Crystal & Symmetry & System & Method & Remark & Result & lab value \\
\hline
rhombohedral TlCd(NO$_{2}$)$_{3}$ & #146 & C-for-O substitution (C$_\text{O}$), 9b (0.0, 0.77, 0.29), μ$_{i}$ set by the competing phases the host would decompose into & r2SCAN with HSE06 band edges & further charges may be stable & formation energy with Fermi level at valence band top (charge 0) 6.68 eV & - \\
orthorhombic Pd$_{5}$Au$_{6}$Sn & #71 & - & r²SCAN & - & electrons per atom (filled shells, Sn 5p) 2.6; band centre from the Fermi level (filled shells, Sn 5p) -4.45 eV & - \\
MnNiSi2 & P21/m & - & r²SCAN & - & calculated band gap 0.00 eV & - \\
CaHfIr2Al & I-4m2 & - & r²SCAN & - & bulk modulus 131 GPa & - \\
Pt9In2Sb & P4/mmm & 121Sb Mössbauer spectrum & r²SCAN & - & isomer shift against InSb (Sb) 0.40 mm/s; quadrupole coupling (Sb) -0.22 mm/s; field gradient Vzz (Sb) 0.50 ×10²¹ V/m²; field gradient's asymmetry (Sb) 0.00 & - \\
orthorhombic ordered Ga$_{0.75}$Al$_{0.25}$Sb & #38 & +2.4% [001] uniaxial strain & HSE & - & calculated smallest direct gap 0.754 eV; energy relative to the unstrained cell 3.399 meV/atom; uniaxial stress, positive in tension 1.593 GPa & - \\
HfZrO4 & Pc & Zr vacancy, an ordered alloy & HSE & the host may rearrange around v_Zr(-1); v_Zr can rearrange into a lower defect & net spin moment (charge -1) 1 μB & - \\
GaAs & - & Au migration by the interstitial mechanism, zinc-blende, charge +1 & RPA+ on r2SCAN's orbitals & - & migration barrier (in all three dimensions) 0.22 eV & - \\
tetragonal Pd$_{2}$PtAgB & #123 & - & r²SCAN & - & field gradient Vzz (B) -0.53 ×10²¹ V/m²; field gradient's asymmetry (B) 0.00; quadrupole coupling size (B) 0.523 MHz; highest NQR line (B) 0.261 MHz & - \\
Se$_{0.48}$Ge$_{0.31}$Ga$_{0.11}$Te$_{0.1}$ glass & - & - & r2SCAN+rVV10 & a learned potential made the glass; this method failed its lab check; its conductivities tend to be low & Allen-Feldman thermal conductivity (100 K) 0.158 W/(m K); Allen-Feldman thermal conductivity (150 K) 0.169 W/(m K); Allen-Feldman thermal conductivity (200 K) 0.174 W/(m K); Allen-Feldman thermal conductivity (250 K) 0.177 W/(m K); Allen-Feldman thermal conductivity (400 K) 0.180 W/(m K); Allen-Feldman thermal conductivity (500 K) 0.180 W/(m K) & - \\
cubic Cs$_{4}$SrHg$_{3}$F$_{12}$ & #229 & - & r2SCAN shifted to the HSE06 gap & - & onset of direct absorption at 10 per μm 5.28 eV; direct absorption at 589 nm 0.00 per μm; efficiency of an ideal solar cell 0.5 μm thick by direct absorption 0.0 % & - \\
monoclinic GaAlSTe$_{2}$ & #9 & - & LDA & - & volume 27.3 Å³/atom & - \\
As2Se2S & C2/m & F on S's site & DD-RSH-CAM & - & transition level above valence band (+1/-1) 0.73 eV; transition level below conduction band (+1/-1) 0.30 eV & - \\
PbHfO3 & R-3 & - & HSE06+D3 & - & calculated band gap 3.90 eV & PbHfO3 (perovskite, Pbam): band gap 3.4 eV (optical measurement) \\
orthorhombic Mn$_{2}$FeNi & #25 & pressure: 6 GPa & r²SCAN & - & density of states within about 0.2 eV of the Fermi level 1.030 states/eV per atom; mean Fermi velocity 2.347 10⁵ m/s & - \\
tetragonal AgAu$_{7}$Ga$_{2}$Sn$_{2}$ & #139 & - & r²SCAN & - & colour CIELAB (L*) 91; colour CIELAB (a*) -2; colour CIELAB (b*) 4; colour CIELAB (C*) 4 & - \\
tetragonal TiTa$_{2}$Sb & #131 & - & r²SCAN & - & states at the Fermi level 1.03 per eV per atom & - \\
orthorhombic La$_{4}$Pd$_{3}$Sn & #25 & - & r²SCAN & - & formation energy -0.83 eV/atom & - \\
orthorhombic SrTaO$_{2}$N & #46 & - & r²SCAN & - & electron mass (along a) 0.32 m_e; electron mass (along b) 0.49 m_e; electron mass (along c) 1.5 m_e & - \\
AuCrS₂ & R-3m & (01-15) face, outermost layer a half layer of Au, subsurface S & r²SCAN & - & surface energy 0.78 J/m2 & - \\
tetragonal Hf$_{3}$CuZn$_{12}$ & #123 & - & r²SCAN & - & reflectance (450 nm) 50 %; reflectance (550 nm) 54 %; reflectance (633 nm) 64 %; reflectance (650 nm) 63 % & - \\
trigonal KBiNiBr$_{6}$ & #149 & - & HSE & - & sizes of the largest moments within atomic spheres (Ni) 1.67 μB & - \\
Ca2ZrIr3 & P63/mmc & - & r²SCAN & - & absorption of a small sphere in water (400 to 700 nm) 16 μm²/μm³; absorption of a small sphere in water (700 to 1350 nm) 5.0 μm²/μm³ & - \\
orthorhombic Ga$_{5}$N$_{3}$S$_{3}$ & #25 & - & r2SCAN+rVV10 & - & bulk modulus 113 GPa & - \\
cubic Mg$_{2}$Si & #225 & +2% [111] uniaxial strain & vdW-DF-C09 & - & energy relative to the unstrained cell 2.974 meV/atom; uniaxial stress, positive in tension 2.098 GPa & - \\
P-3m1 PtSe2(0001) on R-3m Bi2Se3(0001) & - & - & r2SCAN+rVV10 with HSE06 band edges & this method failed a lab check: a barrier's change between two metals on one substrate & hole barrier 0.69 eV & - \\
MgGeS3 & P21/c & - & r2SCAN+rVV10 & - & exfoliation energy 13.0 meV/Å²; exfoliation energy 37 meV/atom; layer ionisation energy 6.93 eV; layer electron affinity 3.80 eV; layer thickness between outermost nuclei 7.90 Å & - \\
monoclinic La$_{6}$Sb$_{3}$As$_{2}$P & #12 & - & r2SCAN+rVV10 & - & colour CIELAB (L*) 64; colour CIELAB (a*) 2; colour CIELAB (b*) -6; colour CIELAB (C*) 6 & - \\
(0001)-oriented hexagonal CaYPd$_{4}$In$_{2}$ surface & #187 & outermost layer Pd, subsurface In & r²SCAN & - & work function 4.26 eV & - \\
monoclinic C$_{20}$H$_{18}$ & #5 & biaxially strained by +1.2% in the (001) plane & rVV10 & - & mean electron effective mass 3.38 m_e & - \\
Lu2FeB6 & Pbam & 57Fe Mössbauer spectrum & r²SCAN & - & isomer shift against α-iron (Fe) 0.20 mm/s; quadrupole splitting (Fe) 0.86 mm/s; field gradient Vzz (Fe) 4.65 ×10²¹ V/m²; field gradient's asymmetry (Fe) 0.84 & - \\
Sr2CuO2Br & R-3m & Sr vacancy, in the growth that favours it most & r2SCAN with HSE06 band edges & - & formation energy with Fermi level at valence band top (charge 0) 2.95 eV; formation energy with Fermi level at valence band top (charge -1) 4.38 eV; formation energy with Fermi level at valence band top (charge -2) 6.35 eV & - \\